When YRbS2 in R-3m, rhombohedral is calculated with r2SCAN+rVV10 and r2SCAN, the wavenumber of the most intense infrared band is 195 cm^-1, the intensity of the strongest infrared line is 1221 km/mol, the summed IR intensity ΣI_IR is 1511 km/mol and the wavenumber of the highest-lying longitudinal polar phonon is 318 cm^-1. When an Al(N) center in Al3O3N in R-3m, rhombohedral is calculated with r2SCAN with HSE06 band edges, the trap level Et − Ev (4+/2+) is 3.38 eV, the trap depth Ec − Et (4+/2+) is 2.47 eV, the trap level Et − Ev (2+/+) is 4.16 eV, the trap depth Ec − Et (2+/+) is 1.69 eV, the trap level Et − Ev (+/0) is 4.59 eV and the trap depth Ec − Et (+/0) is 1.26 eV. We ran r2SCAN meta-GGA on an Al(Si)-O(i) pair in 4H-carborundum in P6_3mc, hexagonal and found that its metastable trap level Et − Ev (2−/3−) is 1.72 eV. We ran r2SCAN meta-GGA on FeMnVGe in F-43m, cubic and found that its reflection dip wavelength λ_dip is 540 nm and its reflectance at the dip minimum is 62 %. We ran r2SCAN+rVV10 on Fm-3m Ni (111) on P-3m1 Sb2Te (0001) and found that its work of separation is 1.80 J m⁻², its shortest film–substrate distance is 2.55 angstrom and its contact potential difference Φ(Ni) − Φ(Sb2Te) is 0.559 eV. When Hf3Si2 in P4/mbm, tetragonal is calculated with r2SCAN meta-GGA, the frequency of the lowest Γ-point optical mode (negative values denote imaginary frequencies) is 99.69 cm^-1. When Pt with As in solid solution (700 K) is calculated with r2SCAN meta-GGA, the strongest segregation energy is -1.461 eV and the lattice volume expansion per solute atom is 1.205 Å3. When a Zn(Ga) center in GaMg2CuSe4 in I-42m, tetragonal (under the most favorable growth conditions for the defect) is calculated with r2SCAN with HSE06 band edges (remark: further charges may be stable), the ΔHf (EF = E_VBM + Eg/2) is 0.25 eV. When mobile electrons in InGeS3 in P-31m, trigonal is calculated with HSE06 + SOC, the maximum S²σ/τ at room temperature is 1.9 ×10¹⁰ W/(m K² s), the maximum S²σ/τ at 600 K is 5.1 ×10¹⁰ W/(m K² s) and the maximum S²σ/τ at 900 K is 9.3 ×10¹⁰ W/(m K² s). We ran B3LYP on RTA (RTA) and found that its lattice constant a is 13.423 angstrom, its cell parameter along the b axis is 6.756 angstrom and its c is 10.876 angstrom. Measurements on it find a = 13.261, b = 6.679, c = 10.769 Å (295 K, diffraction, on the paper's own axes). When Al3Ca3N5 in P-1, triclinic (at T = 300 K) is calculated with r2SCAN meta-GGA, the median mean free path of heat-carrying phonons is 52 nm, the median group velocity of heat-carrying phonons is 4.5 km/s and the median lifetime of the phonons responsible for heat conduction is 9.7 ps. We ran r2SCAN+DMFT at 600 K with a fixed double counting, paramagnetic, with an assumed rate for phonons on Ga2FeZr6 in P-62m, hexagonal (remark: with mostly assumed scattering) and found that its ρ(T = 600 K) calculated within DMFT is 50 μΩ·cm and its S (DMFT, 600 K) is -18.1 μV/K. We ran rev-vdW-DF2 on a sheet of CdAlCl4 in P-1 (1 layer) and found that its cleavage energy is 0.17 J m⁻². We ran r2SCAN meta-GGA on GaInMn4C2 in P-6m2, hexagonal and found that its ωp is 2.31 eV, its √⟨v_F²⟩ is 2.50 ×10⁵ m/s, its ρ0 × λ is 28.7 ×10⁻¹⁶ Ω m², its smallest principal plasma frequency is 1.38 eV, its maximum plasma energy ħω_p is 2.65 eV and its resistivity × MFP along the best axis is 22.1 ×10⁻¹⁶ Ω m². We ran WC on ZnLa2Ca in P4mm, tetragonal and found that its N(E) within ~0.2 eV of EF is 1.230 states/eV per atom and its mean magnitude of the group velocity on the Fermi surface is 2.678 10⁵ m/s. When Ba3Te2F2 in C2/m, monoclinic is calculated with r2SCAN+rVV10, the effective mass of holes in a direction inclined at 13° to [10−1] is 0.45 m_0, the hole effective mass along the b axis is 1.1 m_0 and the effective mass of holes in a direction inclined at 18° to [101] is 1.7 m_0. We ran r2SCAN, from the optical spectrum on RbB4N4 in P-6m2 (wavelength: 1550, thickness: 10) and found that its ħω_p (Drude) is 2.43 eV. We ran r2SCAN meta-GGA on Sc5CuSe4 in I4/m, tetragonal and found that its Cu 3d electron count per atom (filled states) is 9.6, its mean energy of the filled copper 3d states measured from the Fermi level is -3.38 eV, its Sc 3d electron count per atom (filled states) is 2.0, its mean energy of the filled scandium 3d states measured from the Fermi level is -2.56 eV, its Se 4p electron count per atom (filled states) is 4.8 and its mean energy of the filled selenium 4p states measured from the Fermi level is -4.81 eV. We ran r2SCAN meta-GGA on Co2Nb5 in I4/mmm, tetragonal and found that its C33 is 276.1 GPa, its C44 is 18.16 GPa, its isotropic Poisson ratio (VRH) is 0.418, its polycrystalline longitudinal elastic wave velocity vl is 5.161 km/s, its shear sound speed (polycrystalline) is 1.936 km/s and its θD^el is 260.7 K. When Al2PbS4 in Cccm, orthorhombic is calculated with r2SCAN meta-GGA, the distance to the convex hull is 12 meV atom⁻¹, the E_coh is 4.24 eV/atom, the mass density is 3.95 g/cm³ and the heat of formation with spin-orbit effects included is -1.081 eV/atom. When Al2PbS4 (tetragonal) is measured, the density is 4.08 g/cm³ (X-ray density). When IrSbBr6 in C2, monoclinic is calculated with r2SCAN+rVV10 shifted to the HSE06 gap, the refractive index at 589 nm approximately along c* is 2.44, the index of refraction for b-polarized light (589 nm) is 2.56 and the index of refraction at 5° to the a-axis for a wavelength of 589 nm is 2.57. When non-crystalline Si0.875N0.125:H (12 at.% H, density 2.251 g/cm³) is calculated with r2SCAN+rVV10 (remark: a learned potential made the glass; this method failed its lab check; its conductivities tend to be low), the Allen-Feldman thermal conductivity at 100 K is 0.401 W/m-K, the Allen-Feldman thermal conductivity at 150 K is 0.528 W/m-K, the Allen-Feldman thermal conductivity at 200 K is 0.601 W/m-K, the Allen-Feldman thermal conductivity at 250 K is 0.645 W/m-K, the Allen-Feldman thermal conductivity at 400 K is 0.703 W/m-K and the Allen-Feldman thermal conductivity at 500 K is 0.718 W/m-K. When RhRuCaC2 in I-4m2, tetragonal is calculated with r2SCAN meta-GGA, the ΔHf is 0.07 eV/atom. When La3Zr2TaN6 in C2/m is calculated with r2SCAN meta-GGA, the interband ε2 at 3 eV is 3.0 and the interband ε2 at 5 eV is 6.0. When gallium(III) iodate in P6_3, hexagonal is calculated with r2SCAN meta-GGA, the magnitude of CQ(I) is 929 MHz and the highest zero-field quadrupole resonance frequency of the I nuclei is 275 MHz. When MnZr3B7 in Cmcm, orthorhombic is calculated with r2SCAN + SOC, the MAE per unit volume is 0.27 MJ/m³, the magnetic anisotropy energy (MAE) is 0.19 meV per magnetic atom and the spin-only magnetisation is 0.18 T. We ran r2SCAN + SOC on BiRu2O6 in P-31m and found that its MAE per unit volume is 1.51 MJ/m³ and its magnetic anisotropy energy (MAE) is 0.54 meV per magnetic atom. When B2 nickel monoaluminide in Pm-3m, cubic is calculated with r2SCANh, the lattice constant a is 2.855 angstrom. As measured, NiAl (Pm-3m) has a = 2.86 Å (CsCl type). When the (111) surface of Mn11Pd21 in P4/mmm (ending in Mn7Pd9 over Mn4Pd12) is calculated with r2SCAN meta-GGA, the E_vac − EF is 4.59 eV. When a Vac(P) center in FeSi4P4 in P1, triclinic (1a site at x = 0.76, y = 0.64, z = 0.56, growth conditions giving the lowest defect formation energy) is calculated with r2SCAN with HSE06 band edges (remark: further charges may be stable), the energy of formation for net charge +1 with the electron chemical potential at the VBM is 1.67 eV, the energy of formation for net charge 0 with the electron chemical potential at the VBM is 2.96 eV, the energy of formation for net charge -1 with the electron chemical potential at the VBM is 4.41 eV, the energy of formation for net charge -2 with the electron chemical potential at the VBM is 6.14 eV and the energy of formation for net charge -3 with the electron chemical potential at the VBM is 8.16 eV. When Na2CuMnBr6 in P1 is calculated with r2SCAN+U+rVV10, the Bader partial charge averaged over Na sites is 0.87 e, the Bader partial charge averaged over Cu sites is 0.84 e, the Bader partial charge averaged over Mn sites is 1.35 e and the Bader partial charge averaged over Br sites is -0.66 e. We ran r2SCAN+rVV10 on non-crystalline BN (density 2.735 g/cm³) (remark: a learned potential made the glass) and found that its minimum thermal conductivity κ_min at room temperature from the Cahill model is 1.9 W/m-K, its Cahill–Pohl κ_min in the high-temperature limit is 3.8 W/m-K, its P-wave velocity VP is 12.1 km/s and its shear wave speed is 7.11 km/s.